Computed values

## orthorhombic CeGd₂TaO₇ [Cmcm, No. 63]
HSE results
magnitude of the largest Gd magnetic moment within atomic spheres: 6.84 μ_B
magnitude of the largest Ce magnetic moment within atomic spheres: 0.94 μ_B

## low-temperature 2H-BaMnO₃
HSE results
magnitude of the largest Mn magnetic moment within atomic spheres: 2.58 μ_B
expt.: ordered moment = 1.31 μB (for Mn, at 1.7 K, by neutron diffraction, on a powder)

## triclinic Ca₂NiSbO₆ [P1̄, No. 2]
HSE results
magnitude of the largest Ni magnetic moment within atomic spheres: 0.97 μ_B

## KAg2UCl8 [P-1]
HSE results
magnitude of the largest U magnetic moment within atomic spheres: 1.07 μ_B

## trigonal Rb₃CaMn₂Cl₉ [P3̄m1, No. 164]
HSE results
magnitude of the largest Mn magnetic moment within atomic spheres: 4.46 μ_B

## Fe7Si2O12 [C2/c]
HSE results
magnitude of the largest Fe magnetic moment within atomic spheres: 3.89 μ_B
magnitude of the largest O magnetic moment within atomic spheres: 0.13 μ_B

## Fe(CO3)(SO4) [P-1]
HSE results
magnitude of the largest Fe magnetic moment within atomic spheres: 3.99 μ_B
magnitude of the largest O magnetic moment within atomic spheres: 0.37 μ_B

## monoclinic NaFe₂Cl₆ [C2, No. 5]
HSE results
magnitude of the largest Fe magnetic moment within atomic spheres: 3.92 μ_B
magnitude of the largest Cl magnetic moment within atomic spheres: 0.17 μ_B

## tetragonal Y₄ScSe₄ [I4/m, No. 87]
HSE results
magnitude of the largest Sc magnetic moment within atomic spheres: 0.32 μ_B

## monoclinic FeVO₄ [C2/m, No. 12]
HSE results
magnitude of the largest Fe magnetic moment within atomic spheres: 3.94 μ_B
expt.: FeVO4 (P-1): ordered moment = 4.51 μB (for Fe, the largest of three sites, along the ellipse's major axis, at 2 K, by neutron diffraction)

## triclinic C₁₈H₁₄CuN₈O₈S₂ [P1̄, No. 2]
HSE results
magnitude of the largest Cu magnetic moment within atomic spheres: 0.74 μ_B

## trigonal EuFeTeO₆ [P3̄1c, No. 163]
HSE results
magnitude of the largest Eu magnetic moment within atomic spheres: 5.92 μ_B
magnitude of the largest Fe magnetic moment within atomic spheres: 4.05 μ_B